Simulation summary

DFT (PBEsol) run on orthorhombic FeCoNi₅ intermetallic (Imm2), same cell size and shape as FeNi₅Pt finished: total magnetic moment per atom = 1.07 μB/atom
DFT (r2SCAN) run on orthorhombic copper indium oxide Cu₂In₂O₅ (Pna2₁) finished: total magnetic moment per atom = 0.00 μB/atom
r²SCAN+rVV10 run on rhombohedral MnCo₂Zn₄ intermetallic (R3̄m) finished: total magnetic moment per atom = 0.87 μB/atom
DFT (r2SCAN) run on monoclinic barium gallium nitride BaGaN (Cm) finished: total magnetic moment per atom = 0.00 μB/atom
r²SCAN+U+rVV10 run on monoclinic cerium cobalt chloride CeCo₂Cl₈ (C2/c) finished: total magnetic moment per atom = 0.00 μB/atom
hybrid DFT (HSE06) run on Fe4Pt3Pd (C2/m) finished: total magnetic moment per atom = 1.82 μB/atom
DFT (r2SCAN) run on cubic cobalt silicide Co₇Si (Fm3̄m) finished: total magnetic moment per atom = 1.44 μB/atom
r²SCAN+U run on monoclinic MnP₄O₁₂ (P2₁/c) finished: total magnetic moment per atom = 0.18 μB/atom
r²SCAN+rVV10 run on monoclinic TiCsPo₂ (C2/c) finished: total magnetic moment per atom = 0.00 μB/atom
DFT (PBEsol) run on tetragonal UPTe (I4/mmm) finished: total magnetic moment per atom = 0.50 μB/atom [experiment: saturation moment per atom 0.4567 μB (5 K, spontaneous moment from easy-axis magnetisation)]
DFT (r2SCAN) run on cubic lanthanum magnesium nitride La₃MgN (Pm3̄m) finished: total magnetic moment per atom = 0.00 μB/atom
rVV10 run on HfMoS2Te2 (P-3m1) finished: total magnetic moment per atom = 0.36 μB/atom